Crystal & Space group & Method & Result & experiment \\
\hline
trigonal LiAgNpBr$_{6}$ & P-31c & r2SCAN+rVV10 shifted to the HSE06 gap & long-wavelength limit of the optical refractive index n$_{∞}$ 2.04; ion-clamped dielectric constant 4.15; index of refraction at 589 nm 2.15; optical birefringence (λ → ∞) 0.004; birefringence Δn at 589 nm 0.002; direct absorption onset at α = 1 μm⁻¹ 2.61 eV & - \\
Co3H2NaO12P3 & C2/c, monoclinic & r2SCAN+U shifted to the HSE06 gap & long-wavelength limit of the optical refractive index n$_{∞}$ 1.69; ion-clamped dielectric constant 2.86; index of refraction at 589 nm 1.71; optical birefringence (λ → ∞) 0.041; birefringence Δn at 589 nm 0.042; V$_{d}$ 61 & - \\
monoclinic MgV$_{2}$O$_{4}$ & Cm & r2SCAN+U shifted to the HSE06 gap & long-wavelength limit of the optical refractive index n$_{∞}$ 2.07; ion-clamped dielectric constant 4.30; index of refraction at 589 nm 2.16; optical birefringence (λ → ∞) 0.109; birefringence Δn at 589 nm 0.157; V$_{d}$ 13 & - \\
rhombohedral TlLaI & R-3m & r2SCAN+rVV10 shifted to the HSE06 gap & long-wavelength limit of the optical refractive index n$_{∞}$ 3.50; ion-clamped dielectric constant 12.3; index of refraction at 589 nm 3.81; optical birefringence (λ → ∞) 0.342; birefringence Δn at 589 nm 0.326; direct absorption onset at α = 1 μm⁻¹ 1.34 eV & - \\
AgCo3(HPO4)2(PO4) & C2/c & r2SCAN+U shifted to the HSE06 gap & long-wavelength limit of the optical refractive index n$_{∞}$ 1.75; ion-clamped dielectric constant 3.05; index of refraction at 589 nm 1.77; optical birefringence (λ → ∞) 0.044; birefringence Δn at 589 nm 0.046; V$_{d}$ 57 & - \\
triclinic MnSO$_{4}$ & P-1 & r2SCAN+U shifted to the HSE06 gap & long-wavelength limit of the optical refractive index n$_{∞}$ 1.64; ion-clamped dielectric constant 2.68; index of refraction at 589 nm 1.65; optical birefringence (λ → ∞) 0.034; birefringence Δn at 589 nm 0.037; V$_{d}$ 61 & - \\
monoclinic RbKHfO$_{3}$ & C2/c & r2SCAN shifted to the HSE06 gap & long-wavelength limit of the optical refractive index n$_{∞}$ 1.72; ion-clamped dielectric constant 2.94; index of refraction at 589 nm 1.74; optical birefringence (λ → ∞) 0.060; birefringence Δn at 589 nm 0.062; V$_{d}$ 44 & - \\
cubic Fr$_{2}$RbTlBr$_{6}$ & Fm-3m & r2SCAN+rVV10 shifted to the HSE06 gap & long-wavelength limit of the optical refractive index n$_{∞}$ 1.81; ion-clamped dielectric constant 3.27; index of refraction at 589 nm 1.88; direct absorption onset at α = 1 μm⁻¹ 3.07 eV; theoretical absorption onset relative to the band gap 0.32 eV; direct absorption onset at α = 10 μm⁻¹ 3.48 eV & - \\
triclinic Ca(OH)I·4H$_{2}$O & P-1 & r2SCAN+rVV10 shifted to the HSE06 gap & long-wavelength limit of the optical refractive index n$_{∞}$ 1.70; ion-clamped dielectric constant 2.87; index of refraction at 589 nm 1.72; optical birefringence (λ → ∞) 0.023; birefringence Δn at 589 nm 0.023; V$_{d}$ 34 & - \\
monoclinic C$_{2}$H$_{8}$N$_{4}$O$_{3}$ & P2$_{1}$/c & r2SCAN+rVV10 shifted to the HSE06 gap & long-wavelength limit of the optical refractive index n$_{∞}$ 1.59; ion-clamped dielectric constant 2.54; index of refraction at 589 nm 1.61; optical birefringence (λ → ∞) 0.130; birefringence Δn at 589 nm 0.137; V$_{d}$ 55 & - \\
tetragonal Ba$_{2}$InO$_{3}$Cl & P4/nmm & r2SCAN shifted to the HSE06 gap & long-wavelength limit of the optical refractive index n$_{∞}$ 1.92; ion-clamped dielectric constant 3.67; index of refraction at 589 nm 1.95; optical birefringence (λ → ∞) 0.003; birefringence Δn at 589 nm 0.002; V$_{d}$ 32 & - \\
monoclinic HfPoSe$_{4}$ & P2/m & r2SCAN shifted to the HSE06 gap+SOC & long-wavelength limit of the optical refractive index n$_{∞}$ 3.71; ion-clamped dielectric constant 13.7; index of refraction at 589 nm 4.42; optical birefringence (λ → ∞) 0.864; birefringence Δn at 589 nm 1.591; direct absorption onset at α = 1 μm⁻¹ 1.21 eV & - \\
monoclinic AsTeS$_{3}$ & P2$_{1}$/c & r2SCAN shifted to the HSE06 gap+SOC & long-wavelength limit of the optical refractive index n$_{∞}$ 3.62; ion-clamped dielectric constant 13.1; index of refraction at 589 nm 3.75; optical birefringence (λ → ∞) 0.541; birefringence Δn at 589 nm 1.700; direct absorption onset at α = 1 μm⁻¹ 0.44 eV & - \\
monoclinic Na$_{2}$Li$_{2}$TcO$_{4}$ & C2/m & r2SCAN shifted to the HSE06 gap & long-wavelength limit of the optical refractive index n$_{∞}$ 1.90; ion-clamped dielectric constant 3.59; index of refraction at 589 nm 1.95; optical birefringence (λ → ∞) 0.171; birefringence Δn at 589 nm 0.195; V$_{d}$ 20 & - \\
rhombohedral GdScO$_{3}$ & R-3c & r2SCAN shifted to the HSE06 gap & long-wavelength limit of the optical refractive index n$_{∞}$ 2.06; ion-clamped dielectric constant 4.23; index of refraction at 589 nm 2.10; optical birefringence (λ → ∞) 0.095; birefringence Δn at 589 nm 0.099; V$_{d}$ 40 & GdScO3 (Pnma): refractive index = 2.17 (film, ellipsometry at 400 nm) \\
KHgTlTe & F-43m & r2SCAN shifted to the HSE06 gap+SOC & long-wavelength limit of the optical refractive index n$_{∞}$ 3.46; ion-clamped dielectric constant 12.0; index of refraction at 589 nm 4.21; direct absorption onset at α = 1 μm⁻¹ 1.12 eV; theoretical absorption onset relative to the band gap 0.01 eV; direct absorption onset at α = 10 μm⁻¹ 1.63 eV & - \\
trigonal InGaUBr$_{6}$ & P-31c & r2SCAN+U shifted to the HSE06 gap & long-wavelength limit of the optical refractive index n$_{∞}$ 1.98; ion-clamped dielectric constant 3.91; index of refraction at 589 nm 2.09; optical birefringence (λ → ∞) 0.058; birefringence Δn at 589 nm 0.081; direct absorption onset at α = 1 μm⁻¹ 2.41 eV & - \\
monoclinic Ba$_{2}$CaMoO$_{6}$ & C2/m & r2SCAN shifted to the HSE06 gap & long-wavelength limit of the optical refractive index n$_{∞}$ 2.14; ion-clamped dielectric constant 4.59; index of refraction at 589 nm 2.22; optical birefringence (λ → ∞) 0.007; birefringence Δn at 589 nm 0.007; V$_{d}$ 18 & - \\
triclinic VBr$_{3}$ & P-1 & r2SCAN+U+rVV10 shifted to the HSE06 gap & long-wavelength limit of the optical refractive index n$_{∞}$ 2.12; ion-clamped dielectric constant 4.50; index of refraction at 589 nm 2.27; optical birefringence (λ → ∞) 0.205; birefringence Δn at 589 nm 0.304; direct absorption onset at α = 1 μm⁻¹ 2.47 eV & - \\
rhombohedral LiSr$_{3}$OsO$_{6}$ & R-3c & r2SCAN shifted to the HSE06 gap & long-wavelength limit of the optical refractive index n$_{∞}$ 2.06; ion-clamped dielectric constant 4.26; index of refraction at 589 nm 2.18; optical birefringence (λ → ∞) 0.062; birefringence Δn at 589 nm 0.113; V$_{d}$ 7.3 & - \\
monoclinic Al$_{3}$CrO$_{6}$ & Pc & r2SCAN+U shifted to the HSE06 gap & long-wavelength limit of the optical refractive index n$_{∞}$ 1.84; ion-clamped dielectric constant 3.37; index of refraction at 589 nm 1.86; optical birefringence (λ → ∞) 0.020; birefringence Δn at 589 nm 0.024; V$_{d}$ 54 & - \\
trigonal PrGeBO$_{5}$ & P3$_{1}$ & r2SCAN shifted to the HSE06 gap & long-wavelength limit of the optical refractive index n$_{∞}$ 1.80; ion-clamped dielectric constant 3.24; index of refraction at 589 nm 1.82; optical birefringence (λ → ∞) 0.042; birefringence Δn at 589 nm 0.044; V$_{d}$ 57 & - \\
rhombohedral Cs$_{6}$PbBr$_{8}$ & R-3 & r2SCAN+rVV10 shifted to the HSE06 gap & long-wavelength limit of the optical refractive index n$_{∞}$ 1.75; ion-clamped dielectric constant 3.07; index of refraction at 589 nm 1.79; optical birefringence (λ → ∞) 0.005; birefringence Δn at 589 nm 0.005; V$_{d}$ 25 & - \\
Li2NpPuBr8 & P-1 & r2SCAN+rVV10 shifted to the HSE06 gap & long-wavelength limit of the optical refractive index n$_{∞}$ 1.86; ion-clamped dielectric constant 3.46; index of refraction at 589 nm 1.92; optical birefringence (λ → ∞) 0.100; birefringence Δn at 589 nm 0.149; direct absorption onset at α = 1 μm⁻¹ 2.66 eV & - \\
Rb6PbCl8 & R-3 & r2SCAN+rVV10 shifted to the HSE06 gap & long-wavelength limit of the optical refractive index n$_{∞}$ 1.66; ion-clamped dielectric constant 2.77; index of refraction at 589 nm 1.69; optical birefringence (λ → ∞) 0.002; birefringence Δn at 589 nm 0.002; V$_{d}$ 33 & - \\
Bi2 Cs3 K2 Rb1 & P3m1, No. 156 & r2SCAN+rVV10 shifted to the HSE06 gap & long-wavelength limit of the optical refractive index n$_{∞}$ 2.73; ion-clamped dielectric constant 7.46; index of refraction at 589 nm 1.76; optical birefringence (λ → ∞) 0.105; birefringence Δn at 589 nm 0.902; direct absorption onset at α = 1 μm⁻¹ 0.82 eV & - \\
AgO$_{5}$PSn & C2/c & r2SCAN shifted to the HSE06 gap & long-wavelength limit of the optical refractive index n$_{∞}$ 1.80; ion-clamped dielectric constant 3.25; index of refraction at 589 nm 1.83; optical birefringence (λ → ∞) 0.045; birefringence Δn at 589 nm 0.048; V$_{d}$ 46 & - \\
monoclinic RbNaFeCl$_{4}$ & P2$_{1}$ & r2SCAN+U+rVV10 shifted to the HSE06 gap & long-wavelength limit of the optical refractive index n$_{∞}$ 1.65; ion-clamped dielectric constant 2.73; index of refraction at 589 nm 1.68; optical birefringence (λ → ∞) 0.009; birefringence Δn at 589 nm 0.010; V$_{d}$ 38 & - \\
C12H8Cl3NO2S & P-1 & r2SCAN+rVV10 shifted to the HSE06 gap & long-wavelength limit of the optical refractive index n$_{∞}$ 1.79; ion-clamped dielectric constant 3.22; index of refraction at 589 nm 1.84; optical birefringence (λ → ∞) 0.225; birefringence Δn at 589 nm 0.255; V$_{d}$ 23 & - \\
orthorhombic Bi$_{6}$O$_{7}$Cl$_{3}$F & Pnma & r2SCAN shifted to the HSE06 gap & long-wavelength limit of the optical refractive index n$_{∞}$ 2.26; ion-clamped dielectric constant 5.09; index of refraction at 589 nm 2.34; optical birefringence (λ → ∞) 0.102; birefringence Δn at 589 nm 0.113; V$_{d}$ 22 & - \\
tetragonal LiGdCl$_{4}$ & I4$_{1}$/a & r2SCAN shifted to the HSE06 gap & long-wavelength limit of the optical refractive index n$_{∞}$ 1.75; ion-clamped dielectric constant 3.08; index of refraction at 589 nm 1.78; optical birefringence (λ → ∞) 0.013; birefringence Δn at 589 nm 0.014; V$_{d}$ 52 & - \\
trigonal KFeMo$_{2}$O$_{8}$ & P-3m1 & r2SCAN+U shifted to the HSE06 gap & long-wavelength limit of the optical refractive index n$_{∞}$ 1.93; ion-clamped dielectric constant 3.72; index of refraction at 589 nm 1.99; optical birefringence (λ → ∞) 0.020; birefringence Δn at 589 nm 0.016; V$_{d}$ 20 & - \\